First-principles data

| Compound | Space group | System | Theory | Remark | Result | experiment |
|---|---|---|---|---|---|---|
| Ac3Au3Sb4 | No. 220 | - | HSE | - | calculated band gap E_g 0.96 eV | - |
| AsLi7O10Si2 | No. 5 | - | r²SCAN | - | enthalpy of formation -2.44 eV atom⁻¹ | - |
| RuW | No. 123 | - | r²SCAN | - | DOS within ~0.2 eV of E_F 0.945 states/eV per atom; avg. Fermi velocity v_F 6.141 10⁵ m/s | - |
| AsCoZr | No. 62 | - | r²SCAN | the magnetic order is undecided | maximum atomic magnetic moment μ_max 0.39 Bohr magnetons; μ_0M 0.00 T; magnitude of the spin polarization at the Fermi level 0.0 %; magnetic energy difference ΔE = E_other − E_FM (lowest-energy other order) -2 meV per magnetic atom | - |
| Al3RuTb2 | No. 166 | - | GGA-PBE | - | density ρ 7.14 g cm⁻³; total density of states (TDOS) at E_F 0.78 per eV per atom | - |
| BaH2 | Pnma | (100) surface, 16.6 Å film | r²SCAN | - | calculated minimum direct energy gap 3.532 eV | - |
| PbCl2-type barium bromide chloride | - | - | r²SCAN+U ΔSCF, scaled to measurement | - | est. lowest Eu(II) 4f-to-5d transition energy in absorption 3.49 eV | - |
| RbAuCl4 (rubidium tetrachloroaurate) | No. 15 | - | r²SCAN | - | magnetic moment 0.00 μB/atom | - |
| AgBr4Na3 | No. 221 | - | r²SCAN+rVV10 | - | density ρ 4.14 g cm⁻³; formation energy ΔE_cp relative to the most competing phases 6 meV atom⁻¹; cohesive energy per atom 3.02 eV atom⁻¹ | - |
| wurtzite gallium arsenide | No. 186 | uniaxially strained by -2.4% along [1-100], zero transverse strain | SevenNet-0 (machine-learned potential) | without LO-TO splitting | highest phonon wavenumber at q = 0 (without LO–TO splitting) 226 cm^-1 | GaAs (P63mc): highest zone-centre phonon 267 cm⁻¹ (nanostructure, Raman scattering at room temperature) |
| CsAgTe | P63/mmc | - | GGA-PBE | - | atomic volume 38.9 Å³/atom | - |
| CV2 (10-10) surface | No. 164 | t_film = 7.5 Å | GGA-PBE | doubtful: it includes the strain energy of another functional's geometry | surface energy σ 3.44 J/m2 | - |
| Li3MnN2 | No. 224 | - | r²SCAN | - | maximum atomic magnetic moment μ_max 3.40 Bohr magnetons; μ_0M 0.00 T; magnitude of the spin polarization at the Fermi level 0.0 %; magnetic energy difference ΔE = E_other − E_FM (lowest-energy other order) -16 meV per magnetic atom | - |
| NbOI3 | C2 | - | r²SCAN+D4 | - | enthalpy of formation -1.22 eV atom⁻¹ | - |
| AlB2N2P | I-4m2 | -2.4% biaxial strain in the (001) plane | GGA-PBEsol | - | K_0 245 GPa | - |
| INdO | No. 129 | - | GGA-PBE | - | enthalpy of formation -2.66 eV atom⁻¹ | - |